PET-OMAD-S (machine-learned potential) run on bcc strontium finished: cell volume per atom = 51.1 Å^3/atom; vs experiment: Sr (Fm-3m): volume = 56.32 Å³/atom (diffraction)
r²SCAN+rVV10 run on triclinic mercury(II) metavanadate in P-1 finished: cell volume per atom = 12.9 Å^3/atom; vs experiment: HgV2O6 (Pbca): volume = 11.69 Å³/atom (293 K, diffraction)
vdW-DF2 run on HfO2 in P42/nmc, +0.8% uniaxial strain along [100] finished: cell volume per atom = 12.0 Å^3/atom; vs experiment: unstrained HfO2 (P21/c): volume = 11.53 Å³/atom (diffraction)
HSE run on LiMgBN2 in I-4m2 finished: cell volume per atom = 12.6 Å^3/atom